- Cu2GeSSe2 in Cmc21, no. 36, biaxially strained by -1.2% in the (010) plane: vdW-DF-C09 (remark: doubtful: the gap is so narrow that the bands may be crossed or inverted) theoretical minimum direct band gap 0.114 eV
- C2Cl2FNS in P212121, no. 19, biaxially strained by +2.4% in the (001) plane: HSEsol theoretical minimum direct band gap 5.175 eV
- CaO3 in Aea2, no. 41: PBE0 theoretical minimum direct band gap 5.384 eV
- Zr2SOH2Br2 in Pm, no. 6, applied [100]–[010] shear of +1.2%: optB88-vdW theoretical minimum direct band gap 2.546 eV
- Sr5N2Se2 in C2/m, no. 12, biaxially strained by +3% in the (001) plane: DD-RSH-CAM theoretical minimum direct band gap 1.955 eV
- K4IBrCl2F4 in Amm2, no. 38, biaxially strained by -1.5% in the (001) plane: HSE06 theoretical minimum direct band gap 3.327 eV
- potassium tantalum oxide in Pm-3m, no. 221: GLLB-SC theoretical minimum direct band gap 4.975 eV [experimental value: smallest direct gap = 4.35 eV (single crystal, spectroscopic ellipsometry)]
- LaTaN2O in P21/c, no. 14: r2SCAN0 theoretical minimum direct band gap 3.399 eV [experimental value: LaTaN2O (alloy, Imma): band gap = 2.0 eV (optical measurement)]
- silicon monotelluride in C2, no. 5: HSE06+D3 theoretical minimum direct band gap 1.155 eV
- C6FI2N3O6 in C2, no. 5, +2% [001] uniaxial strain: HSE06+D3 theoretical minimum direct band gap 3.250 eV, energy difference ΔE with respect to the unstrained lattice 0.029 meV per atom, longitudinal stress in uniaxial tension (+) or compression (−) 0.123 GPa
- C12H12Sb2S2 in P-1, no. 2, pressurized to 3 GPa: r2SCAN+D3(BJ) theoretical minimum direct band gap 1.449 eV
- YAuSi (11-20) in P63mc, no. 186, film thickness 4.3 Å: HSE06 theoretical minimum direct band gap 0.906 eV
- Cd2Zn3S3Te2 in R3m, no. 160: HSE06 theoretical minimum direct band gap 0.618 eV, harmonic mean of the directional hole effective masses 0.341 mₑ
- C14H8N2 in P21, no. 4, pressurized to 1.5 GPa: TASK (remark: doubtful: this method may have relaxed the cell to another structure than the given one) theoretical minimum direct band gap 3.006 eV
- C10H12N2 in Cc, no. 9, pressurized to 1 GPa: SCAN+rVV10 (remark: doubtful: the cell isn't fully relaxed) theoretical minimum direct band gap 3.007 eV
- SrPbBi4O8 in Cm, no. 8, fixed BaSrBi4O8 cell: RS-DDH theoretical minimum direct band gap 3.630 eV